Computed values

[DFT (r2SCAN)] antifluorite Rh₂As: lowest optical phonon at the zone centre (negative if imaginary) = 220.8 cm⁻¹, mean linear thermal expansion coefficient at 300 K = 8.165 10⁻⁶/K, mean Grüneisen parameter at 300 K = 2.028, heat capacity at constant pressure at 300 K = 71.55 J/(mol K), entropy at 298.15 K = 92.01 J/(mol K)
[PET-OMAD-S (machine-learned potential)] C16 Al₂Cu: lowest optical phonon at the zone centre (negative if imaginary) = 133.1 cm⁻¹, mean linear thermal expansion coefficient at 300 K = 18.18 10⁻⁶/K, thermal expansion coefficient across the c axis at 300 K = 17.23 10⁻⁶/K, thermal expansion coefficient along the c axis at 300 K = 20.09 10⁻⁶/K, mean Grüneisen parameter at 300 K = 2.090, heat capacity at constant pressure at 300 K = 71.43 J/(mol K); vs lab value: linear thermal expansion coefficient = 16.1 10⁻⁶/K, heat capacity = 73.56 J/(mol K) (290 to 373 K, mean over 17-100 C)
[DFT (PBEsol)] TiTaAl₂ in Pmmm: lowest optical phonon at the zone centre (negative if imaginary) = 91.70 cm⁻¹, mean linear thermal expansion coefficient at 300 K = 8.054 10⁻⁶/K, mean Grüneisen parameter at 300 K = 1.460, heat capacity at constant pressure at 300 K = 92.40 J/(mol K), entropy at 298.15 K = 107.20 J/(mol K)
[DFT (r2SCAN)] Ca₂Nb₂O₇ in C2/m: lowest optical phonon at the zone centre (negative if imaginary) = 80.68 cm⁻¹, mean linear thermal expansion coefficient at 300 K = 2.713 10⁻⁶/K, mean Grüneisen parameter at 300 K = 0.363, heat capacity at constant pressure at 300 K = 209.9 J/(mol K), entropy at 298.15 K = 223.9 J/(mol K); vs lab value: Ca2Nb2O7 (P21): standard entropy = 212.4 J/(mol K) (298.15 K, relaxation calorimetry); Ca2Nb2O7 (phase not stated): heat capacity = 218.1 J/(mol K) (298.15 K)
[PET-OMAD-S (machine-learned potential)] MgCd₂SeTe₂ in P3m1: lowest optical phonon at the zone centre (negative if imaginary) = 25.81 cm⁻¹, mean linear thermal expansion coefficient at 300 K = 4.029 10⁻⁶/K, mean Grüneisen parameter at 300 K = 0.388, heat capacity at constant pressure at 300 K = 144.36 J/(mol K), entropy at 298.15 K = 260.76 J/(mol K)
[PET-OMAD-S (machine-learned potential)] ordered AlAs₀.₅Sb₀.₅ in R3m: lowest optical phonon at the zone centre (negative if imaginary) = 58.94 cm⁻¹, mean linear thermal expansion coefficient at 300 K = 3.758 10⁻⁶/K, thermal expansion coefficient across the c axis at 300 K = 4.222 10⁻⁶/K, thermal expansion coefficient along the c axis at 300 K = 2.831 10⁻⁶/K, mean Grüneisen parameter at 300 K = 0.443, heat capacity at constant pressure at 300 K = 45.12 J/(mol K)
[PET-OMAD-S (machine-learned potential)] CdZn2S3 in I-4m2: lowest optical phonon at the zone centre (negative if imaginary) = 61.50 cm⁻¹, mean linear thermal expansion coefficient at 300 K = 5.809 10⁻⁶/K, mean Grüneisen parameter at 300 K = 0.673, heat capacity at constant pressure at 300 K = 137.04 J/(mol K), entropy at 298.15 K = 190.50 J/(mol K)
[PET-OMAD-S (machine-learned potential)] IrRh in R-3m: lowest optical phonon at the zone centre (negative if imaginary) = 140.5 cm⁻¹, mean linear thermal expansion coefficient at 300 K = 6.721 10⁻⁶/K, thermal expansion coefficient across the c axis at 300 K = 6.425 10⁻⁶/K, thermal expansion coefficient along the c axis at 300 K = 7.312 10⁻⁶/K, mean Grüneisen parameter at 300 K = 2.374, heat capacity at constant pressure at 300 K = 47.90 J/(mol K)